First-principles data

Within PBEsol on HSE06 bands + SOC, zinc-blende CdS [F-43m] is found to have an isotropically averaged electron mobility μe at 300 K of 414.7 cm²/Vs, an electron mobility parallel to the applied stress at 300 K of 414.7 cm²/Vs, a mean transverse electron mobility (⊥ to the loading axis, 300 K) of 414.7 cm²/Vs, a hole mobility at 300 K averaged over x, y and z of 29.29 cm²/Vs, a hole mobility parallel to the applied stress at 300 K of 29.29 cm²/Vs and an average μh normal to the stress axis at 300 K of 29.29 cm²/Vs. In experiments on CdS (F-43m), the electron mobility is 20 cm²/(V s) (sphalerite). In experiments on CdS (wurtzite, P63mc), the hole mobility is 50 cm²/(V s) (300 K).
Within PBEsol on HSE06 bands + SOC, tetragonal Ga4NP2As [P-4m2] is found to have an isotropically averaged electron mobility μe at 300 K of 2130 cm²/Vs, an electron mobility in the ab plane at 300 K of 2005 cm²/Vs, a 300 K electron mobility along the crystallographic c-axis of 2380 cm²/Vs, a hole mobility at 300 K averaged over x, y and z of 246.1 cm²/Vs, a μh,ab (300 K) of 303.1 cm²/Vs and a hole mobility along the c axis at 300 K of 132.1 cm²/Vs.
tetragonal AlGaN2 [P-4m2] (-0.8% biaxial strain in the (001) plane) was studied in PBEsol on HSE06 bands + SOC, where its isotropically averaged electron mobility μe at 300 K equals 1136 cm²/Vs, its electron mobility at 300 K averaged over directions in the strained plane equals 1136 cm²/Vs and its 300 K electron mobility, perpendicular to the plane of strain equals 1136 cm²/Vs. As measured, Al0.5Ga0.5N (alloy, P63mc) has an electron mobility of 33.6 cm²/(V s) (film, doped, 1.4e+18 carriers per cm³, 295 K, Hall mobility, van der Pauw Hall effect).
Within PBEsol on HSE06 bands + SOC, cubic OsTaLiSi [F-43m] is found to have an isotropically averaged electron mobility μe at 300 K of 413.3 cm²/Vs and a hole mobility at 300 K averaged over x, y and z of 180.7 cm²/Vs.